Simulation summary

P5Y (P21/m), holes in the valence band by HSE06 + spin-orbit coupling → S at carrier concentration 1e+19 cm⁻³ and T = 900 K 419 uV/K, S at carrier concentration 1e+20 cm⁻³ and T = 900 K 257 uV/K, S at carrier concentration 1e+21 cm⁻³ and T = 900 K 118 uV/K
Hf2MoPd (P4/mmm) by LDA → density of states within about 0.2 eV of the Fermi energy 0.623 states/eV per atom, average Fermi velocity 4.053 10⁵ m/s
B4HoMo (Pbam) by r2SCAN → electron effective mass along [100] 0.44 m_e, electron effective mass me* along the c direction 0.46 m_e, effective mass of electrons along the crystallographic b axis 0.90 m_e
amorphous SiO2/largely crystalline HfO2 with an oxide layer of In by r2SCAN (remark: a learned potential made the glass) → threshold voltage shift -0.026 V, increase in stack thickness 2.366 Å, per-cation energy referenced to the corresponding crystalline oxide 0.322 eV
B2GaLuO6 (R-3) by LDA → bulk modulus B0 201 GPa
CuIn3P2S2 (P-4m2), at 300 K by r2SCAN → lattice thermal conductivity along the a axis within a single 100 nm grain 4.3 W/(m K), intragrain lattice thermal conductivity along b for a grain size of 100 nm 4.3 W/(m K), lattice thermal conductivity κL of an individual 100 nm crystallite along the c axis 2.4 W/(m K)
GeMg2O4 (Pnma), Ge self-interstitial (Ge_{i}) by r2SCAN with HSE06 band edges → number of unpaired electrons (q = +4) 0.00, number of unpaired electrons (q = +3) 1, number of unpaired electrons (q = +2) 0.00, number of unpaired electrons (q = 0) 0.00
CaF6Pd (R-3) by r2SCAN → avg. Bader vol. (Ca) 12.1 Å³, avg. Bader vol. (Pd) 10.3 Å³, avg. Bader vol. (F) 15.2 Å³
GeSiZr (P-6m2) by r2SCAN → RMS Fermi velocity vF,rms 7.99 10⁵ m/s, plasma frequency along the a axis 6.99 eV, b-axis plasma frequency 6.99 eV, c-axis plasma frequency 6.82 eV
BBr3C2Gd4 (P21/m) by r2SCAN → lightness (L*) 57, redness (a*) 0.00, color parameter b* 1, C* (CIELAB color) 1
Ac3AuO6 (P2/m) by r2SCAN shifted to the HSE06 gap → photon energy at which the direct absorption coefficient reaches 1 μm⁻¹ 3.65 eV, calculated blueshift of the absorption onset from the bandgap 0.32 eV, photon energy at which the direct absorption coefficient reaches 10 μm⁻¹ 4.26 eV, 589 nm absorption coefficient due to k-conserving transitions 0.00 per μm, ideal solar cell efficiency for a 0.5 μm thick absorber with direct absorption only 0.8 %
KNaO5SmTa (P4/nmm), O monovacancy (V_{O}), crystallographic position 8j, x/a = 0.02, y/b = 0.02, z/c = 0.67 by r2SCAN with HSE06 band edges (remark: further charges may be stable) → E_ZPL (hole capture, initial charge +1) 3.78 eV, lattice relaxation energy for hole capture by the +1 charge state 1.94 eV, average vibrational quantum for hole capture by a center of charge +1 41 meV, lower bound on the Huang–Rhys factor S for hole capture in charge state +1 47.0, classical energy barrier for hole capture by multiphonon emission at charge +1 0.44 eV, emission maximum assuming radiative hole capture by a center of charge +1 1.84 eV
TeW2 (C2/m) by PBEsol → calculated Eg 0.00 eV
AgCs2F6Pb (Fm-3m) by r2SCAN → imaginary part of the dielectric constant due to interband transitions at 0.5 eV 0.02, imaginary part of the dielectric constant due to interband transitions at 0.75 eV 1.7, imaginary part of the dielectric constant due to interband transitions at 1 eV 9.0, imaginary part of the dielectric constant due to interband transitions at 1.25 eV 4.5, imaginary part of the dielectric constant due to interband transitions at 1.5 eV 0.02, imaginary part of the dielectric constant due to interband transitions at 2 eV 0.07
PRu2Sn (Pmmn) by r2SCAN → bulk modulus B0 181 GPa
In8IrLa2 (P4/mmm) by r2SCAN → ε1 at 633 nm -7.5, imaginary permittivity ε″ at 633 nm 26
MgTaIr2 (I4/mmm), (001) surface, ending in half a plane of MgTa over 2 Ir by r2SCAN → WF 3.55 eV
PdPt3S8 (R-3m) by r2SCAN + spin-orbit coupling → r2SCAN+SOC band gap 0.57 eV
CaRhSi3 (I4mm) by r2SCAN → shear modulus of elasticity 39.8 GPa, elastic modulus (E) 107 GPa, Poisson ratio (ν) 0.34, mass density 4.41 g cm⁻³, bulk modulus −V(∂P/∂V) 109 GPa, elastic anisotropy index Aᵁ 0.55
GeNO2Sc (Imma) by AM05 → calculated Eg 1.25 eV
KTlIn2ICl3 (Pm) by PBEsol → V/N 30.9 Å³/atom
CZr2 (P-3m1) by vdW-DF-cx → density of states within about 0.4 eV of the Fermi energy 0.842 states/eV per atom
Ca2Fe2O5 (Pnma) by optB86b-vdW → lattice parameter a 5.426 Å, unit-cell edge length b 14.693 Å, c-axis lattice parameter 5.538 Å [expt.: a = 5.39, b = 14.68, c = 5.64 Å (diffraction, on the paper's own axes)]
BaSe3Sm2 (P-3m1) by PET-OMat-S (machine-learned potential) → bulk modulus B0 58 GPa